Computed values

Formula; Space group; Case; observed; Theory; Remark; Computed band gap [eV]
rocksalt CaTe; -; -; optical gap = 4.1 eV; hybrid DFT (HSE06); -; 2.3
Sc3N; P-3m1; -; -; DFT (r2SCAN); -; 0.0
tetragonal SrAg6As2; P4/mmm; P = 12 GPa; -; TPSS; -; 0.0
orthorhombic HfZr2TiN4; Pmm2; -; -; DFT (r2SCAN); -; 0.0
Ni0.2Mg0.8Au2F8; P2_1/c; statistically disordered mixed crystal; -; hybrid DFT (HSE06); -; 4.0
monoclinic RbBiCr4O14; P2_1/c; -; -; hybrid DFT (HSE06); -; 3.4
Sr4N2FBr; C2/m; -; -; hybrid DFT (HSE06); -; 2.7
rhombohedral InFeB2O6; R-3; uniaxially strained by -1% along [11-20]; -; hybrid DFT (HSE06); not the ground state; 3.5
monoclinic KCr2TiO8; C2/m; -; -; r2SCAN+U; -; 0.0
triclinic C10H14LiN5O3; P-1; -; -; hybrid DFT (HSE06); -; 5.0
Fr2AuSbCl6; Fm-3m; -; -; hybrid DFT (HSE06); -; 0.9
Gd2S3-type Y2O3; -; (001) biaxial strain, ε = -0.8%; unstrained Y2O3 (Ia-3): band gap = 5.6 eV (approximate value); DFT-PBEsol; -; 2.6
rhombohedral LaSiO; R-3m; -; -; hybrid DFT (HSE06); -; 1.0
trigonal WTiSSe2Te; P3m1; -; -; hybrid DFT (HSE06); -; 0.0
tetragonal SrAg2Ge2; I4/mmm; -; -; DFT (r2SCAN); -; 0.0
monoclinic Cu2GeS3; Cc; -; band gap = 1.59 eV (exciton photoluminescence); HSE06+D3; -; 1.5
Li4CoHfO6; C2; -; -; hybrid DFT (HSE06); -; 3.1
orthorhombic ZrCrMo5P4; Amm2; -; -; DFT-PBEsol; -; 0.0
Zn4P6N12Se; I-43m; -; -; GW (G0W0 from r2SCAN); -; 6.2
GaAl4B3N8; P3m1; -; -; r2SCAN-L; -; 1.0
monoclinic PtCuO2; P2/m; -; -; hybrid DFT (HSE06); -; 1.0
Fe2(HPO3)3; P63/m; -; -; hybrid DFT (HSE06); -; 4.2
trigonal SiP2O6F2; P-3; (0001) biaxial strain, ε = +1.5%; -; PBE0; -; 9.2
tetragonal LiLuF4; I4_1/a; -; band gap = 10.4 eV (scheelite, single crystal); DFT-PBE; -; 7.4